Reported measurements

[measured] Mg5TiAl14HO28 (P-3m1, 98 atoms per cell, diffraction): cell volume V = 906 Å³, or 9.25 Å³ per atom
[measured] Mn2FeO4 (alloy, I41/amd, 28 atoms per cell, 295 K, powder X-ray diffraction): cell volume V = 311.2 Å³, or 11.11 Å³ per atom
[measured] RbZn2BCl2O3 (R32, hexagonal axes, Z = 3, single crystal, 293 K, single-crystal X-ray diffraction): cell volume V = 580.2 Å³, or 21.49 Å³ per atom
[measured] U4Ga20Ni11 (C2/m, 70 atoms per cell, diffraction): cell volume V = 1077 Å³, or 15.38 Å³ per atom
[measured] KPuCO5 (P63/mmc, 16 atoms per cell, diffraction): cell volume V = 220.6 Å³, or 13.78 Å³ per atom
[measured] LaCu2Ge2 (CeAl2Ga2 type, I4/mmm, 10 atoms per cell): cell volume V = 185 Å³, or 18.50 Å³ per atom
[measured] LiBeSb (P63mc, Z = 2, experimental value quoted from the ICSD): cell volume V = 100.5 Å³, or 16.75 Å³ per atom
[measured] ZrZnCu2 (Fm-3m, Z = 4, diffraction): cell volume V = 236 Å³, or 14.75 Å³ per atom
[measured] TcSi (FeSi type, P213, Z = 4): cell volume V = 107.5 Å³, or 13.44 Å³ per atom
[measured] CsAgH12C4S4N2O8 (C2/c, 128 atoms per cell, diffraction): cell volume V = 1527 Å³, or 11.93 Å³ per atom
[measured] Cs2LiVO4 (Cmc21, 32 atoms per cell): cell volume V = 608.7 Å³, or 19.02 Å³ per atom
[measured] Cu2Se (fluorite type, Fm-3m, Z = 4): cell volume V = 191.2 Å³, or 15.93 Å³ per atom